Simulation summary

α-strontium metatantalate, on the r2SCAN structure / r2SCAN with independent particles and HSE06's gap, where absorption reaches 1 per μm / calculated optical gap 5.13 eV [measured: band gap = 4.4 eV (orthorhombic)]
bismuth tellurochloride (No. 186), on the r2SCAN+rVV10 structure / r2SCAN+rVV10 with independent particles and HSE06's gap, where absorption reaches 1 per μm / calculated optical gap 2.13 eV [measured: band gap = 0.77 eV (an absorption edge that doping may raise slightly, at 5 K, by infrared transmission, on thin flakes)]